Calculated properties

Formula; Space group; Case; experiment; Functional; Calculated electronic band gap [eV]
Tl2TcF6; P-3m1; -; -; DFT-HSE06; 4.26
ScB12C2; Imma; -; -; DFT-HSE06; 0.00
PbZn4S3Se2; I-4m2; -; -; DD-r²SCANH; 1.82
LiAlSi7As2; C2/m; -; -; DFT-HSE06; 1.16
Cr4AgCdSe8; F-43m; -; -; PBEsol+DMFT; 0.00
marcasite-type OsAs2; -; -; optical gap = 0.9 eV (300 K, direct); DFT-HSE06; 1.27
Lu4N2Te2Se; C2/m; -; -; rev-vdW-DF2; 0.78
PbNpBO6; C2; -; -; DFT-HSE06; 1.99
Ca2Ga2Se2S3; P-3m1; -; -; DFT-HSE06; 1.87
MnCr2O8; P-3; -; -; DFT-HSE06; 2.82
La2S2HF; P-6m2; -; -; DFT-HSE06; 2.88
CrCoNi3; Cm; -; -; PBEsol+DMFT; 0.00
C8H10K2N2Zn; C2/c; -; -; DFT-HSE06; 6.09
K3Cu3Th2S7; Cmcm; single point on the r2SCAN geometry; optical gap = 2.49 eV (at an unstated temperature, by optical spectroscopy); r²SCANh; 2.25
LaCo2Ga2B; P4/mmm; -; -; DFT-r2SCAN; 0.00
LiMgTa2S4Cl; P-6c2; -; -; DFT-HSE06; 1.11
K3NaSn3Se8; P4/nbm; r2SCAN+rVV10 optimized structure; K3NaSn3Se8 (tetragonal): band gap = 2.2 eV; B3LYP; 2.70
ordered RbCl0.8I0.2(100) slab; C2/m; thickness t = 13.6 Å; -; DFT-HSE06; 4.06
TiNi4Pt; F-43m; -; -; DFT-r2SCAN; 0.00
ordered Ba0.5Ca5.5Si2Se5; P21/m; -; -; r²SCANh; 1.30
SiP2O7NH3; P3; -; -; DFT-HSE06; 7.83
In8W7Se15S7; P3; -; -; DFT-HSE06; 0.88
HfTaNi2Ge4; P4mm; -; -; DFT-HSE06; 0.00
Rh4CuNi3Al4; Amm2; -; -; DFT-PBEsol; 0.00
Na2MnSiO4; Pc; -; -; DFT-HSE06; 4.02
C18H4F4N4O4; P-1; -; -; HSE06+D3; 2.68
HfTiN; Pmn21; -; -; DFT-HSE06; 0.00
Cu2HgIn2Se4S; Cm; -; -; DFT (LDA); 0.00
Ag2ZnSiS3Se; Cm; lattice parameters set to Ag2CdSiS3Se values; -; PBEsol+SOC; 0.56
LaCuSnS3; P21/m; +1% biaxial strain in the (001) plane; -; r²SCANh; 2.01
UBr2Cl2; C2/m; -; -; DFT-HSE06; 2.96
Cs2KIrF6; Fm-3m; -; -; DFT-r2SCAN; 3.07